We ran r2SCAN meta-GGA on La6C2NF3 (C2/m) and found that its elastic constant (C46) is 13.5 GPa.

We ran r2SCAN meta-GGA on SnGaPd4Sc2 (R-3m) and found that its nearest neighbours (Pd–Ga) is 2.66 Å, its nearest neighbours (Sc–Pd) is 2.70 Å and its nearest neighbours (Pd–Sn) is 2.83 Å.

When an Al atom occupying a Sn lattice site (Al(Sn)) in zinc hexafluorostannate (ZnSnF6) (R-3) is calculated with r2SCAN with HSE06 band edges (remark: further charges may be stable), the transition level above valence band (0/-1) is 2.52 eV and the transition level below conduction band (0/-1) is 3.84 eV.

When electron carriers in PbIn4Sr3 (Cmcm) is calculated with HSE06 with spin–orbit coupling, the Seebeck coefficient at 900 K (doping 1e+18 per cm³) is 4 μV/K, the Seebeck coefficient at 900 K (doping 1e+19 per cm³) is 4 μV/K, the Seebeck coefficient at 900 K (doping 1e+20 per cm³) is 2 μV/K and the Seebeck coefficient at 900 K (doping 1e+21 per cm³) is -18 μV/K.

We ran HSE06+D3(BJ) on gold(III) chloride (AuCl3) (P21/c) (+4.5% shear strain between [001] and [010]) and found that its theoretical smallest direct gap is 2.499 eV and its median energy of the optical transitions is 5.992 eV.

We ran r2SCAN meta-GGA on IrRhCo6 (P-6m2) and found that its site moments (Rh) is 0.90 μB and its site moments (Ir) is 0.75 μB.

When NaNH3I (P21/m) is calculated with r2SCAN+rVV10, the volume is 16.9 Å³/atom.

We ran r2SCAN meta-GGA on the (20-21) surface of Ti2MoC3 (P63/mmc) and found that its surface energy is 2.79 J/m2.

When Co2Na7O6 (C2/c) is calculated with LAK, the volume is 14.0 Å³/atom. Measurements on Co2Na7O6 (C2/c) find a volume of 14.47 Å³/atom (diffraction).

When cyclohexasulfur (sulfur) is calculated with evGW0@r2SCAN, the theoretical smallest direct gap is 4.469 eV.

We ran r2SCAN+rVV10 shifted to the HSE06 gap on PdCu5Cl12 (P-1) and found that its refractive index at 589 nm (at 55° from b) is 1.93, its refractive index at 589 nm (nearly perpendicular to the ab plane) is 2.13 and its refractive index at 589 nm (at 35° from b) is 2.46.

We ran r2SCAN with the gap of HSE06, with independent particles on Al5Sb3Te3 (Pmm2) and found that its film's extinction coefficient k at 365 nm is 1.03 and its film's refractive index n at 365 nm is 4.09.